How well do first-principles methods describe Sr (Fm-3m)?

Lattice constant a. Calculations give 6.059 Å with BEEF-vdW, 5.93 Å with optB86b-vdW, 5.791 Å with DFT-LDA, 6.076 Å with BLYP, 6.034 Å with HSEsol, 6.116 Å with LAK, 6.112 Å with HSE06 hybrid DFT, 6.101 Å with r2SCAN meta-GGA, 6.063 Å with PBE0, 6.08 Å with r²SCAN+rVV10, 6.079 Å with B3LYP, 5.919 Å with GGA-PBEsol, 6.017 Å with vdW-DF2 and 6.026 Å with GGA-PBE. Experiment gives 6.08 Å (fcc) and 6.087 Å (293 K).

Cohesive energy. Calculations give 1.94 eV/atom with r²SCAN+rVV10 and 1.8 eV/atom with r2SCAN meta-GGA. Measurements give 1.7 eV per atom (fcc).

C12. Calculations give 8.9 GPa with revPBE, 10.32 GPa with GGA-PBE, 9.98 GPa with PET-OMAD-S (machine-learned potential), 10.7 GPa with MACE-MPA-0 (machine-learned potential), 12.65 GPa with DFT-LDA, 11.2 GPa with PBE+D3, 10.96 GPa with GGA-PBEsol, 9.5 GPa with HSE06 hybrid DFT, 9.7 GPa with revTPSS, 10.9 GPa with vdW-DF-cx, 9.2 GPa with BLYP, 10.5 GPa with r2SCAN meta-GGA, 9.2 GPa with B3LYP and 10.6 GPa with MS2. Measurements give 9.9 GPa (single crystal, 298 K) and 12.04 GPa (from measured phonon spectra).

Transverse speed of sound. Calculations give 1.56 km/s with MS2, 1.45 km/s with revPBE, 1.32 km/s with r2SCAN meta-GGA, 1.57 km/s with BLYP, 1.61 km/s with GGA-PBEsol, 1.515 km/s with GGA-PBE, 1.61 km/s with optB86b-vdW, 1.61 km/s with rVV10, 1.5 km/s with BEEF-vdW, 1.65 km/s with DFT-LDA, 1.59 km/s with vdW-DF-cx, 1.536 km/s with r²SCAN+D3(BJ), 1.62 km/s with vdW-DF3-opt2 and 1.61 km/s with rev-vdW-DF2. In the lab it is 1520 m/s, or 1.52 km/s, 1.45 km/s and 1530 m/s, or 1.53 km/s (fcc, 298 K).

Density. Calculations give 2.659 g/cm³ with GGA-PBE, 2.59 g/cm³ with r²SCAN+rVV10, 2.81 g/cm³ with vdW-DF3-opt2, 2.807 g/cm³ with GGA-PBEsol and 2.561 g/cm³ with r2SCAN meta-GGA. In the lab it is 2.62 g/cm³ (298 K).

Young's modulus. Calculations give 14.6 GPa with OFR2, 15.17 GPa with r2SCAN meta-GGA, 17.8 GPa with vdW-DF-cx, 18.3 GPa with rVV10, 14.31 GPa with PET-OMat-S (machine-learned potential), 17.83 GPa with DFT-LDA, 16.54 GPa with GGA-PBEsol, 18.6 GPa with vdW-DF3-opt2, 16.56 GPa with SevenNet-l3i5 (machine-learned potential), 17.1 GPa with revPBE+D3, 19.75 GPa with MACE-MPA-0 (machine-learned potential), 15.61 GPa with GGA-PBE, 12.1 GPa with HSE06 hybrid DFT and 14 GPa with r²SCAN+rVV10. Measurements give 16 GPa (fcc) and 15.7 GPa (fcc, 300 K, annealed).

Thermal expansion at 300 K. Calculations give 19.28 10⁻⁶/K with DFT-LDA, 21.87 10⁻⁶/K with GGA-PBEsol, 23.61 10⁻⁶/K with PET-OMAD-S (machine-learned potential) and 21.01 10⁻⁶/K with r2SCAN meta-GGA. Measurements give 22.5 10⁻⁶/K (298 K, CRC Handbook value) and 23 10⁻⁶/K.

Poisson's ratio. Calculations give 0.281 with GGA-PBE, 0.291 with r2SCAN meta-GGA, 0.294 with DFT-LDA, 0.268 with MACE-MPA-0 (machine-learned potential), 0.259 with optB88-vdW, 0.26 with optB86b-vdW, 0.319 with HSE06 hybrid DFT, 0.267 with PET-OMAD-S (machine-learned potential), 0.365 with B3LYP, 0.288 with r²SCAN+D3(BJ), 0.307 with OFR2, 0.257 with vdW-DF-cx, 0.263 with revTPSS and 0.281 with GGA-PBEsol. Experiment gives 0.28 (fcc, polycrystal) and 0.284.

Bulk modulus. Calculations give 12.6 GPa with OFR2, 10.4 GPa with B3LYP, 13.1 GPa with rVV10, 11.4 GPa with PBE0, 10 GPa with BEEF-vdW, 11.9 GPa with GGA-PBE, 11.2 GPa with HSE06 hybrid DFT, 12.5 GPa with PBE+D3, 12.04 GPa with r2SCAN meta-GGA, 12.6 GPa with optB86b-vdW, 12.8 GPa with optB88-vdW, 14.2 GPa with DFT-LDA, 12.56 GPa with GGA-PBEsol and 11.3 GPa with revTPSS. Measurements give 11.6 GPa (fcc) and 12.4 GPa (quoted experiment).

C44. Calculations give 6.9 GPa with HSE06 hybrid DFT, 12.15 GPa with GGA-PBEsol, 11.21 GPa with SevenNet-l3i5 (machine-learned potential), 15.3 GPa with rVV10, 10.82 GPa with r²SCAN+D3(BJ), 11.8 GPa with PET-OMAD-S (machine-learned potential), 10.78 GPa with r2SCAN meta-GGA, 14.8 GPa with revPBE+D3, 11.4 GPa with MS2, 11.9 GPa with revTPSS, 14.21 GPa with DFT-LDA, 10.99 GPa with GGA-PBE, 14.4 GPa with vdW-DF2 and 15.5 GPa with PBE+D3. Experiment gives 9.9 GPa (from measured phonon spectra).